Compound, Method, Debye characteristic temperature [K], lab value
stage-1 RbC8, HSE06, 758, "Debye temperature = 361.9 K (calorimetric, low-temperature calorimetry)"
Cr3Si-type Nb3Al, HSE06+D3, 279, "Debye temperature = 283 K (calorimetric, low-temperature specific heat)"